Calculated properties

According to DFT (r2SCAN), WCoB (Pnma, no. 62) has a bulk modulus B of 357 GPa.
According to r2SCAN+U, rutile manganous fluoride (P4_2/mnm, no. 136) has a bulk modulus B of 94 GPa. As measured, MnF2 (P42/mnm) has a bulk modulus of 88 GPa.
At the DFT (r2SCAN) level, Cr3ReB2 (Fdd2, no. 43) (no spin) shows a bulk modulus B of 337 GPa.
According to DFT (PBEsol), YTaS4 (P2/c) has a bulk modulus B of 81 GPa.
According to PET-OMat-S (machine-learned potential), Ti2HfC2N (I4mm, no. 107) has a bulk modulus B of 243 GPa.
At the DFT (PBEsol) level, TiMoN2 (Imm2, no. 44) (-1.6% biaxial strain in the (001) plane) shows a bulk modulus B of 379 GPa.
At the DFT (r2SCAN) level, magnesium monosulfide (P6_3/mmc, no. 194) shows a bulk modulus B of 64 GPa. Experiment gives MgS (Fm-3m) a bulk modulus of 78.9 GPa (powder, high-pressure equation of state).
According to DFT (r2SCAN), Cs2VO2(AsO4) (P2_1/m, no. 11) has a bulk modulus B of 25 GPa.
According to DFT (PBE), B2 cobalt monoaluminide (Pm-3m, no. 221) (at 12 GPa) has a bulk modulus B of 230 GPa. Experimentally, CoAl (Pm-3m) at ambient pressure has a bulk modulus of 162 GPa.
At the PET-OMAD-S (machine-learned potential) level, rock-salt lead monoselenide (Fm-3m, no. 225) shows a bulk modulus B of 48 GPa. Experiment gives PbSe (Fm-3m) a bulk modulus of 54 GPa (cubic, from single-crystal elastic constants).
At the DFT (r2SCAN) level, Y3PS3 (Pm-3m, no. 221) shows a bulk modulus B of 83 GPa.
At the DFT (r2SCAN) level, HfTaB4 (P6/mmm, no. 191) shows a bulk modulus B of 286 GPa.
At the DFT (r2SCAN) level, Mo2Al3Si (C2) shows a bulk modulus B of 172 GPa.
At the PET-OMAD-S (machine-learned potential) level, Ga2PAs (P-4m2) shows a bulk modulus B of 71 GPa.
According to DFT (PBEsol), MgAg2In (Fm-3m, no. 225) has a bulk modulus B of 83 GPa.
According to DFT (r2SCAN), calcium monoaluminate (P-1, no. 2) has a bulk modulus B of 155 GPa.